{"formula": "KNi2MnO6", "sg": "R-3, No. 148", "xc": "a learned potential, which relaxed it where DFT didn't", "volume of the structure optimised with an ML potential alone [Å^3/atom]": 13.18, "E_form (relaxed and evaluated with an ML potential) [eV/atom]": -1.422, "ML-predicted energy above hull at the ML-relaxed geometry [meV atom⁻¹]": 3}
{"formula": "K2BaFeS4", "sg": "C2", "xc": "r2SCAN meta-GGA", "ρ [g cm⁻³]": 2.95, "energy above the lowest-energy combination of other phases [meV atom⁻¹]": 154, "cohesive energy [eV/atom]": 3.78}
{"formula": "silicon(IV) selenide (SiSe2)", "sg": "I-42d, No. 122", "xc": "PET-OMAD-S (machine-learned potential)", "cell volume per atom [Å^3/atom]": 25.4, "experiment": "SiSe2 (Ibam): volume = 28.28 Å³/atom (diffraction)"}
{"formula": "TiNbMo2", "sg": "P2/m, No. 10", "xc": "MACE-MPA-0 (machine-learned potential)", "G_VRH [GPa]": 62.77, "E_Hill [GPa]": 171.4, "Voigt-Reuss-Hill Poisson ratio ν_VRH": 0.365, "polycrystalline longitudinal elastic wave velocity v_l [km s⁻¹]": 5.929, "transverse elastic wave velocity in the polycrystal [km s⁻¹]": 2.734, "Debye temperature (elastic) [K]": 360.6}
{"formula": "Sr3MoN4", "sg": "R3c", "xc": "r2SCAN meta-GGA", "enthalpy of formation [eV/atom]": -0.98}
{"formula": "beta-trisilicon tetranitride", "sg": "P6_3/m, No. 176", "xc": "r2SCAN+rVV10 with independent particles and HSE06's gap, where absorption reaches 1 per μm", "remark": "by direct transitions alone, 0.78 eV above the indirect gap", "E(α = 1 μm⁻¹) [eV]": 6.56}
{"formula": "Cu3WO6", "sg": "P1, No. 1", "xc": "the learned potential PET-MAD, at its own relaxed structure and not DFT's", "V_0 (MLIP-relaxed structure) [Å^3/atom]": 10.96, "MLFF-predicted E_form after MLFF relaxation [eV/atom]": -1.240, "MLIP energy above competing phases (MLIP-relaxed structures) [meV atom⁻¹]": 115, "experiment": "Cu3WO6 (Pa-3): volume = 11.75 Å³/atom (diffraction)"}
{"formula": "CaF2-type nickel disilicide", "case": "at p = 20 GPa", "xc": "r2SCAN meta-GGA", "electron-phonon coupling strength λ": 0.233, "electron MFP at 300 K [nm]": 17.35}
{"formula": "CsSrBr3", "sg": "Cmcm", "xc": "HSE06 hybrid DFT", "calculated band gap [eV]": 5.78}
{"formula": "cubic BAs", "sg": "F-43m", "xc": "HSE06@PBE", "calculated band gap [eV]": 1.83, "experiment": "band gap = 1.83 eV (zincblende, single crystal, UV-Vis transmission)"}
{"formula": "ordered GaTe0.5Se0.5", "sg": "Cm, No. 8", "case": "sheet, 1L", "xc": "MACE-MPA-0+D3(BJ) (machine-learned potential)", "cleavage energy E_cl [J m-2]": 0.33}
{"formula": "LaThAl2", "sg": "Amm2, No. 38", "case": "non-spin-polarized", "xc": "r2SCAN meta-GGA", "cell volume per atom [Å^3/atom]": 28.2}
{"formula": "bcc vanadium metal", "case": "biaxial ε_∥ = +0.75%, (110) plane", "xc": "MACE-MPA-0 (machine-learned potential)", "cell volume per atom [Å^3/atom]": 13.3, "experiment": "unstrained V (Im-3m): volume = 13.86 Å³/atom (diffraction)"}
{"formula": "α-cristobalite germanium(IV) oxide", "sg": "P4_12_12, No. 92", "xc": "r2SCAN meta-GGA", "ρ [g cm⁻³]": 3.94, "energy above the lowest-energy combination of other phases [meV atom⁻¹]": 72, "cohesive energy [eV/atom]": 4.93, "experiment": "GeO2 (amorphous): density = 3.629 g/cm³; GeO2 (rutile, P42/mnm): cohesive energy = 340.9 kcal/mol"}
{"formula": "SrPbSn2O6", "sg": "P4/mmm, No. 123", "xc": "mBJ", "conduction-band effective mass [m_0]": 0.31}
{"formula": "(001)-oriented BaAcAg2 surface", "sg": "P2_1/m, No. 11", "xc": "r2SCAN meta-GGA", "work function Φ [eV]": 2.42}
{"formula": "RhO2", "sg": "P42/mnm", "xc": "DFT (PBE)", "remark": "without LO-TO splitting", "maximum zone-center phonon frequency (no LO-TO splitting) [cm-1]": 711}
{"formula": "Li2BiInS4", "sg": "P2/m, No. 10", "xc": "r2SCAN meta-GGA", "static relative permittivity": 52.2}
{"formula": "magnesium fluorozirconate (MgZrF6)", "sg": "R-3, No. 148", "xc": "DD-r2SCANH with spin-orbit coupling", "calculated band gap [eV]": 13.26}
{"formula": "Al(HF2)F2", "sg": "C2/m", "xc": "r2SCAN meta-GGA", "shear modulus [GPa]": 41, "Young's modulus E [GPa]": 98}
{"formula": "HfIr3", "sg": "Pm-3m", "case": "-1.2% biaxial strain in the (001) plane", "xc": "r2SCAN meta-GGA", "wavenumber of the lowest-lying optical phonon at the Brillouin zone centre (negative if imaginary) [cm-1]": 133.8}
{"formula": "AsPSe3", "sg": "R3m, No. 160", "xc": "r2SCAN+rVV10", "ρ [g cm⁻³]": 5.17, "energy above the lowest-energy combination of other phases [meV atom⁻¹]": 99, "cohesive energy [eV/atom]": 2.95}
{"formula": "blue gold (AuIn2)", "case": "-1% strain applied along the [001] axis", "xc": "r2SCAN meta-GGA", "cell volume per atom [Å^3/atom]": 23.7, "experiment": "unstrained AuIn2 (Fm-3m): volume = 22.91 Å³/atom (diffraction)"}
{"formula": "germanium monophosphide (GeP)", "sg": "C2/m, No. 12", "case": "sheet, 1L", "xc": "PBE+D3(BJ)", "cleavage energy E_cl [J m-2]": 0.49}
{"formula": "SbAl", "sg": "I4_1/amd, No. 141", "xc": "rev-vdW-DF2", "cell volume per atom [Å^3/atom]": 24.5, "experiment": "SbAl (F-43m): volume = 28.86 Å³/atom (diffraction)"}
{"formula": "cesium cadmium tribromide (CsCdBr3)", "sg": "P6_3/mmc, No. 194", "xc": "r2SCAN meta-GGA", "ρ [g cm⁻³]": 4.56, "energy above the lowest-energy combination of other phases [meV atom⁻¹]": -24, "cohesive energy [eV/atom]": 2.65, "experiment": "density = 4.77 g/cm³ (hexagonal)"}
{"formula": "LiI", "sg": "Fm-3m", "case": "-0.75% biaxial strain in the (001) plane", "xc": "DFT (PBEsol)", "remark": "doubtful", "conduction-band effective mass [m_0]": 0.56}
{"formula": "Ba2CuOsO6", "sg": "I4/mmm", "xc": "r2SCAN meta-GGA", "largest atomic magnetic moment [Bohr magnetons]": 0.78, "volume magnetization μ_0M [T]": 0.23, "Fermi-level spin polarization magnitude [%]": 70, "lowest energy among non-FM spin configurations, referenced to FM [meV per magnetic atom]": 5}
{"formula": "marcasite-type osmium diantimonide", "xc": "Boltzmann equation in r2SCAN", "directionally averaged lattice thermal conductivity κ_L at 300 K from the r2SCAN phonon BTE [W m⁻¹ K⁻¹]": 25.49}
{"formula": "V3MoAl2N2", "sg": "P3m1, No. 156", "xc": "MACE-MPA-0 (machine-learned potential)", "cell volume per atom [Å^3/atom]": 11.9}
{"formula": "Sr4Co2Fe2O11", "sg": "Fmmm", "xc": "r2SCAN+U", "ρ [g cm⁻³]": 5.41}
{"formula": "CsCr5S8", "sg": "C2/m, No. 12", "xc": "DFT (PBE)", "calculated minimum direct band gap [eV]": 0.70}